{"formula": "Na3Bi2ScTe6", "sg": "C2/m", "xc": "r2SCAN+rVV10", "energy separation ΔE to the next valence band [eV]": 0.26}
{"formula": "interface between Cu(001) and HfN(001) (rock salt type)", "xc": "r2SCAN+rVV10", "W_sep [J/m2]": 2.66, "effective work of adhesion min(W_sep, 2γ_metal) [J/m2]": 2.66, "Young's contact angle [°]": 71, "interfacial distance [angstrom]": 2.34}
{"formula": "YMg11Rh", "sg": "C2/m", "xc": "r²SCAN", "λ_dip (reflectance) [nm]": 570, "dip reflectivity R_dip [%]": 65}
{"formula": "NiIrSe4", "sg": "C2/m", "xc": "r2SCAN+rVV10", "remark": "metallic, and in good metals electrons carry most of the heat", "B/G ratio": 2.08, "longitudinal sound velocity [km/s]": 3.64, "transverse sound velocity [km/s]": 1.97, "Debye-averaged speed of sound [km/s]": 2.20, "Debye temperature (ΘD) [K]": 245, "minimal lattice thermal conductivity (k_min) [W/(m K)]": 0.59}
{"formula": "HgCd3S4", "sg": "P-43m", "xc": "r²SCAN", "average static dielectric constant": 11.6, "mean energy ⟨ħω⟩ of the polar phonon modes [meV]": 27, "mean phonon energy [meV]": 21}
{"formula": "ScInCl4Br2", "sg": "C2", "xc": "r2SCAN+D3(BJ)", "remark": "doubtful", "reciprocal of the direction-averaged inverse hole effective mass [mₑ]": 1.649}
{"formula": "RbZnScBr6", "sg": "P312", "xc": "r2SCAN+rVV10", "formation energy [eV/atom]": -1.6}
{"formula": "KAs4O6I", "sg": "P6/mmm", "case": "holes", "xc": "HSE06 with spin–orbit coupling", "Seebeck coefficient (1e+18 cm⁻³ doping, 600 K) [μV/K]": 682, "Seebeck coefficient (1e+19 cm⁻³ doping, 600 K) [μV/K]": 484, "Seebeck coefficient (1e+20 cm⁻³ doping, 600 K) [μV/K]": 288, "Seebeck coefficient (1e+21 cm⁻³ doping, 600 K) [μV/K]": 103}
{"formula": "lead iron tantalate", "sg": "Pmm2", "case": "+2% uniaxial deformation along [001]", "xc": "PBEsol", "remark": "not the ground state", "D(E) averaged from about 0.2 eV below to about 0.2 eV above EF [states/eV per atom]": 0.298, "spin polarization near EF [%]": -50.27, "largest on-site spin moment [μB]": 3.421, "ΔE vs. the undeformed cell [meV/atom]": 2.147, "uniaxial stress (tension positive) [GPa]": 2.644, "expt.": "unstrained Pb2FeTaO6 (alloy, R3m): ordered moment 3.08 μB (for Fe, 10 K, neutron powder diffraction)"}
{"formula": "Zn2TeSe", "sg": "P3m1", "case": "Zn vacancy, site 1a at 0 0 0, in the growth that favours it most", "xc": "r2SCAN+rVV10 with HSE06 band edges", "remark": "further charges may be stable", "defect formation energy at mid-gap [eV]": 0.76}
{"formula": "ZnSc2Se4", "sg": "Fd-3m", "case": "electrons", "xc": "HSE06 with spin–orbit coupling", "Seebeck coefficient (1e+18 cm⁻³ doping, 900 K) [μV/K]": -442, "Seebeck coefficient (1e+19 cm⁻³ doping, 900 K) [μV/K]": -272, "Seebeck coefficient (1e+20 cm⁻³ doping, 900 K) [μV/K]": -111}
{"formula": "Al2IrO6", "sg": "P-31m", "xc": "r2SCAN+rVV10", "density ρ [g/cm^3]": 5.92, "decomposition energy ΔEd (compound minus competing phases) [meV/atom]": 276, "atomisation energy per atom [eV/atom]": 5.52}
{"formula": "Y2MgMnO6", "sg": "P21/c", "xc": "HSE06", "calculated energy band gap [eV]": 4.1}
{"formula": "C5H7N3S", "sg": "P21/c", "xc": "r2SCAN+rVV10", "electron band mass [mₑ]": 3.30}
{"formula": "Sc2BiSe", "sg": "P63/mmc", "xc": "r²SCAN", "formation energy [eV/atom]": -1.3}
{"formula": "CeScSi-type TbTiGe", "xc": "r²SCAN", "unscreened plasma energy of the conduction electrons [eV]": 2.63, "minimum principal-axis bare plasma energy ħω_p,min [eV]": 1.90, "lowest volume plasmon energy Ep [eV]": 15.56, "solar-weighted absorptance of an optically thick sample [%]": 53, "daylight transmittance of a 10 nm film [%]": 26, "hyperbolic bandwidth [eV]": 0.00}
{"formula": "Zn3BeTe4", "sg": "I-42m", "case": "Zn self-interstitial, at the chemical potential limit most favorable to the defect", "xc": "r2SCAN+rVV10 with HSE06 band edges", "remark": "further charges may be stable", "defect formation energy at mid-gap [eV]": 3.02}
{"formula": "ThAuSi", "sg": "P-6m2", "case": "(10-10) surface, outermost layer Au, subsurface Si", "xc": "r²SCAN", "vacuum work function [eV]": 4.0}
{"formula": "Y6RhSe3S2", "sg": "C2/m", "xc": "r²SCAN", "normalized first moment of the occupied S 3p projected density of states about EF [eV]": -5.44}
{"formula": "Mg2AgO6Cl", "sg": "R3", "xc": "PBEsol+D3(BJ)", "D(E) averaged from about 0.2 eV below to about 0.2 eV above EF [states/eV per atom]": 0.919}
{"formula": "HfZnSi", "sg": "Pnma", "xc": "r²SCAN", "interband imaginary permittivity ε″ at 0.5 eV": 66, "interband imaginary permittivity ε″ at 0.75 eV": 45, "interband imaginary permittivity ε″ at 1 eV": 40, "interband imaginary permittivity ε″ at 1.25 eV": 32, "interband imaginary permittivity ε″ at 1.5 eV": 26, "interband imaginary permittivity ε″ at 2 eV": 23}
{"formula": "La2AuAlSe5", "sg": "Cmc21", "xc": "r2SCAN+rVV10", "b-axis hole mass mh,b [mₑ]": 0.52, "hole mass along the a-axis [mₑ]": 0.81, "c-axis hole mass mh,c [mₑ]": 2.6}
{"formula": "hexagonal TaSi2(10-11) on top of D03 LaMg3(111)", "xc": "r2SCAN+rVV10", "W_sep [J/m2]": 2.80, "shortest distance across the interface [angstrom]": 2.60, "contact potential difference Φ(TaSi2) − Φ(LaMg3) [eV]": 2.09}
{"formula": "SrCu4Sb2", "sg": "P42/mnm", "xc": "r²SCAN", "L* (CIELAB colour)": 76, "CIE a*": 2, "CIELAB b*": 4, "chroma in the CIE L*a*b* colour space": 4}